According to rVV10, Mo_V in 1T-VS₂ (1 in 9) has a density of states within about 0.4 eV of the Fermi energy of 0.572 states/eV per atom, a spin polarization near EF of 12.83 %, a net spin magnetization integrated over the cell of 2.627 μB and a maximum local spin moment of 0.362 μB.

According to DFT (r2SCAN), Ni₆Cu₂Ga (P4₂/mnm) has a zz component of the Cu electric-field-gradient tensor in its principal axis system of -1.57 ×10²¹ V/m², a (Vxx − Vyy)/Vzz at the Cu site of 0.22, a size of the Cu NMR quadrupolar coupling CQ of 8.33 MHz, a frequency of the uppermost Cu NQR line of 4.20 MHz, a zz component of the Ga electric-field-gradient tensor in its principal axis system of -1.86 ×10²¹ V/m² and a (Vxx − Vyy)/Vzz at the Ga site of 0.44.

According to r²SCAN+rVV10, SrMn₂As₂ (P3̄m1) has an a of 4.271 Å and a lattice constant c of 7.240 Å. In experiments on it, a = 4.29, c = 7.24 Å (trigonal, corrugated honeycomb Mn layers, single crystal, 5 K, single-crystal neutron diffraction).

According to r²SCAN and HSE06, Na3Eu(CO3)3 (Ama2) (remark: signs depend on the cell's orientation) has a piezoelectric tensor component e15 of -0.10 C m⁻², a piezoelectric tensor component e24 of -0.20 C m⁻², a piezoelectric tensor component e31 of -0.19 C m⁻², a piezoelectric tensor component e32 of -0.28 C m⁻² and a piezoelectric tensor component e33 of 0.05 C m⁻².